Calculated properties

Calculations on cubic Rh2Te4Zn (Fd-3m) with r2SCAN+rVV10 (remark: without LO-TO splitting) yield a highest zone-center phonon of 233 cm⁻¹. With SevenNet-l3i5 (machine-learned potential), we obtain for InMnAu2 (Fm-3m) (remark: without LO-TO splitting) a highest zone-center phonon of 115 cm⁻¹. With DFT (PBEsol), we obtain for tetragonal CdGa2Te4 (cadmium gallium telluride) (P-42m) (remark: without LO-TO splitting) a highest zone-center phonon of 221 cm⁻¹. Experimentally, CdGa2Te4 (I-4) has a highest zone-centre phonon of 234 cm⁻¹ (Raman scattering). With r2SCAN+rVV10, we obtain for orthorhombic CaCuSeTe2Y (Cmcm) (remark: without LO-TO splitting) a highest zone-center phonon of 194 cm⁻¹. Calculations on monoclinic Sr2GeO4 (strontium orthogermanate) (P21/m) with DFT (PBEsol) (remark: without LO-TO splitting) yield a highest zone-center phonon of 726 cm⁻¹. Calculations on cubic AsRhSe (P213) (at a pressure of 5 GPa) with DFT (PBEsol) (remark: without LO-TO splitting) yield a highest zone-center phonon of 292 cm⁻¹. Calculations on hexagonal FI2Y (P63/mmc) with PET-MAD-S 1.6+D3(BJ) (machine-learned potential) (remark: without LO-TO splitting) yield a highest zone-center phonon of 308 cm⁻¹. With MACE-MPA-0 (machine-learned potential), we obtain for tetragonal AsNi6Ti (P4/mmm) (remark: without LO-TO splitting) a highest zone-center phonon of 279 cm⁻¹. With r2SCAN+rVV10, we obtain for monoclinic GaSe2 (Pm) (remark: has imaginary modes; without LO-TO splitting) a highest zone-center phonon of 291 cm⁻¹. Calculations on hexagonal AuCoTa (P63/mmc) with MACE-MPA-0 (machine-learned potential) (remark: without LO-TO splitting) yield a highest zone-center phonon of 196 cm⁻¹. Calculations on tetragonal CGa2LaMo2 (P4/mmm) with PET-OMAD-S (machine-learned potential) (remark: without LO-TO splitting) yield a highest zone-center phonon of 610 cm⁻¹. Calculations on TiS2 (P63mc) with HSE06+D3(BJ) (remark: without LO-TO splitting) yield a highest zone-center phonon of 439 cm⁻¹. With SevenNet-l3i5 (machine-learned potential), we obtain for cubic Ag4BiIn (F-43m) (remark: without LO-TO splitting) a highest zone-center phonon of 197 cm⁻¹. With PET-OMat-S (machine-learned potential), we obtain for RbCd2Zn2As3 (P-4m2) (remark: without LO-TO splitting) a highest zone-center phonon of 189 cm⁻¹. With r2SCAN meta-GGA, we obtain for rhombohedral CuOSc2 (R3m) (biaxially strained by +3% in the (0001) plane) (remark: without LO-TO splitting) a highest zone-center phonon of 326 cm⁻¹. Calculations on CdRhNiHg (F-43m) with HISS (remark: without LO-TO splitting) yield a highest zone-center phonon of 191 cm⁻¹.